Simulation summary

## PbO, sheet, biaxial in-plane strain ε = +1%
DFT (PBEsol) results
lowest zone-centre optic mode frequency (negative when imaginary): 78.77 1/cm

## K3OsN3 (space group Cmcm)
r2SCAN meta-GGA results
mean atomic volume: 21.7 Å^3/atom

## PaPS (space group I4/mmm, No. 139)
r2SCAN+rVV10 results
heat of formation: -1.55 eV atom⁻¹

## LBO (LiB3O5)
HSE06 hybrid DFT results
calculated smallest direct gap: 8.32 eV
mass per unit volume: 2.47 g cm⁻³
ΔE vs. competing phases: 2 meV atom⁻¹
expt.: band gap 7.75 eV (298 K, direct), density 2.474 g/cm³ (single crystal)

## SnO, doped with 10^17.5 cm⁻³ Tl, grown at 400 °C with anion share 1
HSE (33% exact exchange) defect energies in mass action results
common logarithm of the number of holes per cubic centimeter: 17.48
thermodynamic supersaturation: -0.137 eV

## SiGa (space group Fm-3m, No. 225)
PET-OMAD-S (machine-learned potential) results
heat of formation: 0.24 eV atom⁻¹

## Ti2AlN (space group P63/mmc, No. 194), ε_biax = -3% in the (0001) plane
DFT (PBEsol) results
e-ph resistivity at 300 K (I ∥ ab): 14.68 micro-ohm cm
phonon contribution to the c-axis resistivity at 300 K: 21.45 micro-ohm cm
dimensionless electron–phonon coupling λel-ph: 0.248
conduction-electron mean free path at 300 K: 9.137 nm
expt.: unstrained Ti2AlN (MAX phase, P63/mmc): resistivity 25 μΩ cm (300 K, residual resistivity ratio 8.5); unstrained Ti2AlN (P63/mmc): resistivity 25 μΩ cm (ceramic)

## 30-nm-thick Ba-doped Ga23In13N36
VASP (PBE+U) results
level position in the gap, Et − E_VBM: 0.9486 eV
activation energy for electron capture: 0.202 eV
log10 of the SRH recombination lifetime: -7.54 s

## AgNO3 (space group R-3c, No. 167)
HSE06 hybrid DFT results
mean atomic volume: 13.9 Å^3/atom
expt.: AgNO3 (Pbca): volume 12.97 Å³/atom (diffraction)

## AsSBr (space group Ama2, No. 40)
r2SCAN+D4 results
net magnetization: 0.00 μB per atom

## NaFeTcCl6 (space group C2, No. 5)
r2SCAN+U results
calculated energy band gap: 0.68 eV

## La2ThBe3Si3 (space group P63/mcm)
r2SCAN+rVV10, at 300 K with vibrations results
r2SCAN volume at 300 K including vibrational effects: 20.06 Å^3/atom

## LiBeSb (space group P4/nmm)
PET-OMAD-S (machine-learned potential) results
mean atomic volume: 17.4 Å^3/atom
expt.: LiBeSb (P63mc): volume 16.78 Å³/atom (diffraction)

## V2Re3Ru2Al3 (space group P4/mmm, No. 123)
r2SCAN meta-GGA results
mass per unit volume: 11.48 g cm⁻³
ΔE vs. competing phases: 58 meV atom⁻¹
cohesive energy (E_coh): 6.04 eV atom⁻¹
density of states at the Fermi energy: 0.44 per eV per atom

## Na2Cu(SO4)2·2H2O (space group P21/c)
r2SCAN meta-GGA results
mass per unit volume: 2.94 g cm⁻³
cohesive energy (E_coh): 4.08 eV atom⁻¹
expt.: density 2.913 g/cm³ (kröhnkite, calculated from X-ray cell)

## NV⁻ center in diamond with Ge at the cap site under (−1.75, +0.35, 0)% strain
r2SCAN energies of spin-polarised determinants results
energy of the S = 0 state relative to the S = 1 state: 0.18 eV

## stannite-type CuMn2InSe4 (space group I-42m, No. 121)
DFT (PBE) results
mean atomic volume: 24.9 Å^3/atom

## KCu2Se2 (space group I4/mmm), compare: unasked
DFT-LDA results
DFT-LDA atomic volume: 19.64 Å^3/atom
E_f (LDA): -0.546 eV atom⁻¹
expt.: KCu2Se2 (Fmmm): volume 21.91 Å³/atom (diffraction)

## MgCuSn (space group F-43m)
TPSS results
mean atomic volume: 19.8 Å^3/atom
expt.: volume 20.09 Å³/atom (diffraction)

## WTe2O7 (space group Pmn21, No. 31)
HSE06 hybrid DFT results
calculated smallest direct gap: 4.55 eV

## Ba3(AsO4)2 (space group R-3m, No. 166)
r2SCAN meta-GGA results
calculated energy band gap: 5.17 eV

## W3MnB4 (space group Pmm2, No. 25), NM calculation
r2SCAN meta-GGA results
heat of formation: -0.30 eV atom⁻¹

## Na2TiTeO6 (space group R3, No. 146)
r2SCAN meta-GGA results
shear modulus: 44 GPa
E-modulus: 112 GPa

## LuRh3B2 (space group P6/mmm, No. 191)
r2SCAN meta-GGA results
calculated energy band gap: 0.00 eV

## B2 ScRu (space group Pm-3m)
PET-OMAD-S (machine-learned potential) results
polycrystalline Poisson's ratio ν (Hill average): 0.345
aggregate compressional wave velocity VP: 5.190 km/s
aggregate shear-wave velocity VS: 2.525 km/s
θD from elastic constants: 336.3 K

## LaNi2P2 (space group I4/mmm, No. 139), in the CaNi2P2 lattice
DFT (PBE) results
density of states within about 0.2 eV of the Fermi energy: 0.355 states/eV per atom

## In2TeSe (space group Cm, No. 8), sheet, 1L
r2SCAN+rVV10 results
electron effective mass m*: 0.19 m_e

## LuCuZnIn (space group F-43m)
r2SCAN meta-GGA results
minimum over directions of the r2SCAN phonon-limited resistivity ρ at 300 K: 10.07 micro-ohm cm
ratio of the largest to the smallest principal resistivity calculated with r2SCAN: 1
Ziman resistivity ρe-ph at T = 77 K (r²SCAN): 2.03 micro-ohm cm
temperature coefficient of the phonon-limited resistivity at 300 K in r2SCAN: 0.346 % per K
r2SCAN Drude scattering time τ at 300 K: 12.8 fs
unscreened plasma frequency ωp from the r²SCAN functional: 6.16 eV

## ScTaO4 (space group C2/m, No. 12), temperature: 300
Boltzmann equation in PBEsol results
PBEsol-BTE ⟨κ_lat⟩ at 300 K: 9.20 W/m·K

## Ba2CaAl3Ge3 (space group P-31m, No. 162)
r2SCAN meta-GGA results
ΔE vs. competing phases: 37 meV atom⁻¹

## NbNi2ZnSb2 (space group I-42d)
r2SCAN meta-GGA results
mass per unit volume: 8.18 g cm⁻³
cohesive energy (E_coh): 3.98 eV atom⁻¹
density of states at the Fermi energy: 0.79 per eV per atom

## LiHfPtTl (space group F-43m, No. 216)
r2SCAN+rVV10 results
net magnetization: 0.00 μB per atom